First-principles data

1. CsPb$_{2}$FeO$_{6}$ (#6): r2SCAN+U site magnetic moment (max.) 4.00 μB, volume magnetization μ$_{0M}$ 0.00 T, energy of the lowest non-ferromagnetic order relative to the ferromagnetic state -4 meV per magnetic atom
2. CePt$_{2}$B$_{2}$C (#139): r2SCAN meta-GGA site magnetic moment (max.) 0.82 μB, volume magnetization μ$_{0M}$ 0.00 T, Fermi-level spin polarization magnitude 0.0 %, energy of the lowest non-ferromagnetic order relative to the ferromagnetic state -7 meV per magnetic atom
3. Co$_{2}$Ni$_{3}$Al$_{4}$ (#139): r2SCAN meta-GGA (remark: the magnetic order is undecided) site magnetic moment (max.) 1.72 μB, volume magnetization μ$_{0M}$ 0.35 T, Fermi-level spin polarization magnitude 33 %, energy of the lowest non-ferromagnetic order relative to the ferromagnetic state 1 meV per magnetic atom
4. ScFe2 (I4/mmm): r2SCAN meta-GGA site magnetic moment (max.) 2.89 μB, volume magnetization μ$_{0M}$ 1.30 T, Fermi-level spin polarization magnitude 15 %, energy of the lowest non-ferromagnetic order relative to the ferromagnetic state 12 meV per magnetic atom; vs lab value: ScFe2 (P63/mmc): net moment 0.773 μB/atom (at 4 K, from magnetisation isotherms, on a powder)
5. BeMnO$_{2}$ (#33): r2SCAN meta-GGA site magnetic moment (max.) 3.90 μB, volume magnetization μ$_{0M}$ 0.00 T, energy of the lowest non-ferromagnetic order relative to the ferromagnetic state -223 meV per magnetic atom
6. FePO$_{3}$F (#36): r2SCAN+U site magnetic moment (max.) 3.41 μB, volume magnetization μ$_{0M}$ 0.00 T, energy of the lowest non-ferromagnetic order relative to the ferromagnetic state -3 meV per magnetic atom
7. Li$_{2}$CoSiO$_{4}$ (#82): r2SCAN+U site magnetic moment (max.) 2.49 μB, volume magnetization μ$_{0M}$ 0.00 T, energy of the lowest non-ferromagnetic order relative to the ferromagnetic state -1 meV per magnetic atom
8. Cs$_{2}$NaFe$_{3}$O$_{6}$ (#5): r2SCAN meta-GGA site magnetic moment (max.) 3.59 μB
9. SrCu$_{2}$Cl$_{6}$ (#2): r2SCAN+rVV10 site magnetic moment (max.) 0.57 μB, volume magnetization μ$_{0M}$ 0.00 T, energy of the lowest non-ferromagnetic order relative to the ferromagnetic state -2 meV per magnetic atom
10. CoMnTeO$_{6}$ (#102): r2SCAN+U site magnetic moment (max.) 2.81 μB, volume magnetization μ$_{0M}$ 0.75 T, energy of the lowest non-ferromagnetic order relative to the ferromagnetic state 16 meV per magnetic atom
11. Ba$_{2}$GdSbO$_{6}$ double perovskite: GGA-PBE site magnetic moment (max.) 6.77 μB, volume magnetization μ$_{0M}$ 0.00 T, energy of the lowest non-ferromagnetic order relative to the ferromagnetic state -1 meV per magnetic atom
12. Li2MnF6 (P42/mnm): r2SCANh site magnetic moment (max.) 2.48 μB, volume magnetization μ$_{0M}$ 0.39 T, energy of the lowest non-ferromagnetic order relative to the ferromagnetic state 0.0 meV per magnetic atom